Compound	Space group	Method	Bulk modulus [GPa]	experiment
BaMgBeAl2N4	I4/m	DFT (r2SCAN)	146	-
monoclinic Zn₂RhCa₈	C2/m	DFT (r2SCAN)	26	-
triclinic W₂MnYO₈	P1	r2SCAN+U	101	-
tetragonal Sc₄GeS₃	I4/mmm	DFT (r2SCAN)	98	-
monoclinic NbAsP	C2/m	DFT (PBEsol)	149	-
orthorhombic Pd₃Fe	Pmmn	DFT (r2SCAN)	184	Pd3Fe (atomically ordered cubic (Cu3Au type), Pm-3m): bulk modulus = 183 GPa (high-pressure powder neutron diffraction)
MgMnTeO6	P-31c	r2SCAN+U	136	-
rhombohedral Cu₃NiMg₂	R3̄m	DFT (r2SCAN)	112	-
orthorhombic Ga₂YbSe₄	Cccm	r2SCAN+rVV10	43	-
kotoite (Mg₃B₂O₆)	-	DFT (r2SCAN)	136	-
orthorhombic MoMnN₂	Pbcm	DFT (r2SCAN)	252	-
trigonal PdCaTeO₆	P3̄1c	DFT (r2SCAN)	113	-
tetragonal Cu₄RbSe₃	P4/mmm	DFT (PBEsol)	46	-
tetragonal PdFe₂	P4/nmm	DFT (r2SCAN)	174	-
Re3MnIr4	Pmma	DFT (r2SCAN)	331	-
rhombohedral Al₃Ga₃InN₇	R3m	PET-OMAD-S (machine-learned potential)	176	-
HT-CoLiO₂	-	vdW-DF2, Reuss's bound, as under hydrostatic pressure	131	bulk modulus = 149 GPa (powder, high-pressure X-ray diffraction)
triclinic Al₂Ca₃O₆	P1	DFT (r2SCAN)	80	-
monoclinic Sn₂Pb₃MgTe₆	C2/m	PET-OMAD-S (machine-learned potential)	44	-
Mn4AgAl5	P4/mmm	PET-OMat-S (machine-learned potential)	126	-
GeSb2Se4	R3m	r2SCAN+rVV10	37	-
monoclinic Sr₂GeO₄	P2₁/m	DFT (r2SCAN)	63	-
orthorhombic GaAg₂Mg₅	Pbam	DFT (r2SCAN)	56	-
tetragonal MgLaSi	I4₁md	DFT (PBEsol)	61	-